Simulation summary

When intermetallic Ru₂Ir (P3̄m1, trigonal) is calculated with PBE, the electronic DOS in a window of about ±0.2 eV centered on the Fermi energy is 0.983 states/eV per atom and the Fermi-surface average of vF is 5.747 10⁵ m/s.
We ran MS2 on Au (Fm-3m) and found that its electronic DOS in a window of about ±0.2 eV centered on the Fermi energy is 0.280 states/eV per atom and its Fermi-surface average of vF is 13.52 10⁵ m/s.
When Al2Cu (Immm) is calculated with LDA (VWN)+SOC, the electronic DOS in a window of about ±0.2 eV centered on the Fermi energy is 0.340 states/eV per atom and the Fermi-surface average of vF is 10.87 10⁵ m/s.
We ran PBEsol on bcc sodium and found that its electronic DOS in a window of about ±0.2 eV centered on the Fermi energy is 0.460 states/eV per atom, its Fermi-surface average of vF is 10.64 10⁵ m/s, its modulus of rigidity (Hill average) is 2.80 GPa, its Young's modulus (Voigt–Reuss–Hill average) is 7.51 GPa, its elastic modulus C11 is 8.76 GPa and its elastic modulus C12 is 7.33 GPa. When it is measured, the shear modulus is 2.1 GPa (Voigt-Reuss-Hill average of measured elastic constants), the Young's modulus is 3.9 GPa (polycrystal, 295 K, nanoindentation), the C11 is 7 GPa (bcc, single crystal, 298 K) and the C12 is 6.2 GPa (300 K).
When orthorhombic molybdenum monoboride is calculated with revPBE, the electronic DOS in a window of about ±0.2 eV centered on the Fermi energy is 0.439 states/eV per atom and the Fermi-surface average of vF is 5.845 10⁵ m/s.
When cubic Laves phase LuAl₂ (Fd3̄m, cubic) is calculated with PBEsol, the electronic DOS in a window of about ±0.2 eV centered on the Fermi energy is 0.595 states/eV per atom, the modulus of rigidity (Hill average) is 68.27 GPa, the Young's modulus (Voigt–Reuss–Hill average) is 163.0 GPa, the elastic modulus C11 is 189.5 GPa, the elastic modulus C12 is 38.22 GPa and the elastic modulus C44 is 63.76 GPa.
We ran rev-vdW-DF2 on LiSn2B4 (Amm2) (remark: doubtful) and found that its electronic DOS in a window of about ±0.2 eV centered on the Fermi energy is 0.318 states/eV per atom.
When germanium (Ge) is calculated with GFN1-xTB (tight binding), the electronic DOS in a window of about ±0.2 eV centered on the Fermi energy is 0.023 states/eV per atom.